Simulation summary

When the (100) surface of GaPd₂Sc in Fm3̄m (terminated by a half-occupied layer of Pd, with ScGa beneath) is calculated with DFT-r2SCAN, the surface energy is 1.59 J/m2.
When Ag₅AuF₈ in I4̄ is calculated with DFT-r2SCAN, the electronic permittivity is 5.00, the ionic permittivity is 5.04, the refractive index is 2.24, the birefringence is 0.348, the reflectance below the gap is 0.146 and the electronic polarisability is 26.8 Å³ per formula unit.
We ran r2SCAN+DMFT at 600 K with a fixed double counting on CrO₅Ti₂ in P1̄ (double counting: fixed, bands: r2scan, kelvin: 600) and found that its magnetic ions' share of the states at the poorer edge of the gap by DMFT, taken as 0 if there is no gap or a wide band sets it is 0.00 %.
When CuZnPtO4 in Imma is calculated with DFT-r2SCAN, the volume is 11.1 Å³/atom.
We ran r2SCAN+U on Be₃Mn₄O₁₂SeSi₃ in P4̄3n and found that its electrons per atom (filled shells, Se 4p) is 5.1 and its band centre from the valence band top (filled shells, Se 4p) is -1.42 eV.
We ran HSE06 with r2SCAN's spin-orbit shift on monolayer PtTeSe stacked on monolayer MoO₃ (remark: unreliable, as it has next to no gap) and found that its calculated lower sheet's gap is 3.04 eV and its calculated upper sheet's gap is 1.13 eV.
When Li2MgGeSe4 in I-4 is calculated with PET-OMat-S+D3(BJ) (machine-learned potential), the elastic constant C44 is 21.14 GPa, the highest zone-centre vibration of the computed cell is 380.1 cm⁻¹, the Poisson's ratio (Hill average) is 0.331, the longitudinal speed of sound in a polycrystal is 3.841 km/s, the transverse speed of sound in a polycrystal is 1.931 km/s and the elastic Debye temperature is 224.7 K.
We ran r2SCAN+rVV10 on Al₂Cu₂SSe₃ in C2 and found that its density is 4.55 g/cm³, its energy above competing phases is 4 meV/atom and its cohesive energy is 4.16 eV/atom.
When CeRh2B2C in I4/mmm is calculated with DFT-r2SCAN, the absorption of a small sphere in water (400 to 700 nm) is 15 μm²/μm³ and the absorption of a small sphere in water (700 to 1350 nm) is 4.4 μm²/μm³.
We ran DFT-r2SCAN on Hg₃STe₂ in P3m1 and found that its volume is 32.4 Å³/atom.
When PdSiGe in Pmn21 is calculated with DFT-HSE06 (remark: without LO-TO splitting), the highest zone-center phonon is 379 cm-1.
We ran DFT-HSE06 on AgGaO₂ in Pna2₁ and found that its calculated band gap is 1.86 eV. As measured, it has a band gap of 2.19 eV (powder).
When cubic F₂Sr is calculated with vdW-DF-cx, the bulk modulus is 70 GPa. Experiment gives it a bulk modulus of 71.37 GPa (fluorite, 298 K, adiabatic, ultrasonic pulse).
When GaN₂SZr₄ in P6̄m2 is calculated with DFT-r2SCAN, the shear modulus is 91.7 GPa, the Young's modulus is 232 GPa, the Poisson ratio is 0.27, the density is 6.61 g/cm³, the hydrostatic bulk modulus is 165 GPa and the universal anisotropy index is 0.26.
When SrMgAg2Ga2 in P-3m1 is calculated with DFT-PBEsol (remark: without LO-TO splitting), the highest zone-center phonon is 225 cm-1.
We ran DFT-r2SCAN on La₃N₆Ti₂ in I4/mmm and found that its bulk modulus is 163 GPa.
When AsHNiSr in P4/nmm is calculated with DFT-r2SCAN, the electrons per atom (filled shells, H 1s) is 1.6 and the band centre from the Fermi level (filled shells, H 1s) is -3.19 eV.
We ran DFT-r2SCAN on Na₈OSe₃ in Pm3̄m and found that its density is 2.673 g/cm³, its mean distance to the nearest neighbour is 2.672 Å, its lattice constant a is 6.474 Å, its mean distance from Se to its 8 nearest neighbours is 2.876 Å and its mean distance from O to its 8 nearest neighbours is 2.604 Å.
When EuNiO₃ in Pnma is calculated with r2SCAN+U, the states at the Fermi level is 0.18 per eV per atom.
We ran DFT-r2SCAN on Mn₃Ta in R3̄m and found that its magnetic moment is 0.00 μB/atom.
When CuGa₃Sb₂Se₂ in P4̄m2 is calculated with vdW-DF3-opt1, the formation energy is -0.24 eV/atom.
We ran DFT-HSE06 on C14H14ClN3O in P-1 and found that its calculated least direct gap is 4.48 eV and its calculated band gap with spin-orbit coupling is 4.48 eV.
When O₆Tl₂U in P321 is calculated with r2SCAN+rVV10, the formation energy is -1.84 eV/atom.
When O₂Ti in C2/m is calculated with DFT-PBEsol, the density is 3.74 g/cm³ and the energy above competing phases is 26 meV/atom. When O2Ti (phase not stated) is measured, the density is 4.26 g/cm³ (theoretical density).